Calculated properties

With HSE06, we obtain for trigonal RbNaThBr₆ in P3̄1c, No. 163 a theoretical band gap E_g of 5.73 eV.
With HSE06, we obtain for a tetragonal SrMg₄Ag₂(0 0 1) slab in P4₂/mnm, No. 136 (4.6 Å film) a theoretical band gap E_g of 0.00 eV.
Calculations on orthorhombic SrLu₂S₄ in Pnma, No. 62 with HSE06 yield a theoretical band gap E_g of 2.67 eV.
With HSE06, we obtain for monoclinic Cs₂MnCl₄ in P2₁/m, No. 11 a theoretical band gap E_g of 5.35 eV.
Calculations on tetragonal Ba₂Ag₂ZnO₂Se₂ in I4/mmm, No. 139 with WC yield a theoretical band gap E_g of 0.19 eV.
Calculations on thortveitite-type Mn2P2O7 in C2/m with HSE06 yield a theoretical band gap E_g of 5.37 eV.
Calculations on triclinic C₂₈H₂₈Cl₆Fe₂N₄O₂S₂ in P1̄, No. 2 with HSE06 yield a theoretical band gap E_g of 3.78 eV.
With B1WC, we obtain for PdS2Br6 in P-1 (at 4 GPa) a theoretical band gap E_g of 1.72 eV.
Calculations on monoclinic C₁₆H₁₂Te₂ in P2₁, No. 4 with rVV10 yield a theoretical band gap E_g of 1.89 eV.
With PBEsol, we obtain for a rhombohedral In₂S₃(101̄0) slab in R3̄c, No. 167 (3.8 Å film) a theoretical band gap E_g of 1.88 eV. Experiment gives bulk In2S3 (I41/amd) a band gap of 2.12 eV (powder, optical characterisation).
Calculations on Li2Sc2PaSe6 in C2/m with HSE06 yield a theoretical band gap E_g of 1.63 eV.
With r²SCAN, we obtain for orthorhombic Th₅Pt₄Cd in Pmmm, No. 47 a theoretical band gap E_g of 0.00 eV.
Calculations on tetragonal Hf₅Os₄Co in P4/mmm, No. 123 with HSE06 yield a theoretical band gap E_g of 0.00 eV.
With HSE06, we obtain for Na₂MgAlF₇ weberite a theoretical band gap E_g of 9.19 eV.
With r2SCAN+rVV10, we obtain for TiP2O6F2 in P-3m1 a theoretical band gap E_g of 2.80 eV.
Calculations on monoclinic KInS₂ in C2/c, No. 15 with HSE06 yield a theoretical band gap E_g of 3.24 eV.
With HSE06, we obtain for trigonal AlSi₂Te in P3̄m1, No. 164 a theoretical band gap E_g of 1.38 eV.
Calculations on cubic perovskite CsYbF₃ in Pm3̄m, No. 221 with HSE06 yield a theoretical band gap E_g of 1.84 eV.
With HSE06, we obtain for a monoclinic La₃FeAu(0 1 0) slab in C2/m, No. 12 (5.7 Å film) a theoretical band gap E_g of 0.00 eV.
With HSE06, we obtain for monoclinic K₂AgPuCl₈ in P2/m, No. 10 a theoretical band gap E_g of 1.37 eV.
Calculations on monoclinic YSc₅Se₆ in C2/m, No. 12 with r²SCAN yield a theoretical band gap E_g of 0.00 eV.
With HSE03, we obtain for the (110) surface of In3Te in P4/mmm (13.9 Å film) a theoretical band gap E_g of 0.00 eV.
Calculations on hexagonal Sr₂Pt₁₂Ge₇ in P6̄, No. 174 with HSE06 yield a theoretical band gap E_g of 0.00 eV.
Calculations on trigonal W₂Ir₃Ru₃ in P3̄m1, No. 164 with LDA yield a theoretical band gap E_g of 0.00 eV.